DFT results

Zn$_2$CrWN$_4$ in P3m1, 1:1 superlattice by DFT-HSE06 -> theoretical energy gap 0.00 eV
USr₃Na₂S₆ in C2/m by DFT-HSE06 -> theoretical energy gap 2.83 eV
Zn$_4$CoO$_5$ in P3m1 by DFT-HSE06 -> theoretical energy gap 1.88 eV [experiment: Zn0.8Co0.2O (alloy, wurtzite, P63mc): band gap 3.17 eV (nanostructure, UV-Vis absorption)]
Rb$_2$Cd$_2$Si$_2$O$_7$ in P$\bar{3}$1m by DFT-HSE06 -> theoretical energy gap 4.34 eV
Rb$_2$MnCrS$_4$ in Fddd by DFT-HSE06 -> theoretical energy gap 1.90 eV
WTa$_2$Pt in P4/mmm, at the lattice parameters of WMo$_2$Pt by rev-vdW-DF2 -> theoretical energy gap 0.00 eV
Cs$_4$NpBr$_7$ in C2/m by r²SCAN+U -> theoretical energy gap 2.64 eV
CsLiUS$_3$ in Cmcm by DFT-HSE06 -> theoretical energy gap 2.71 eV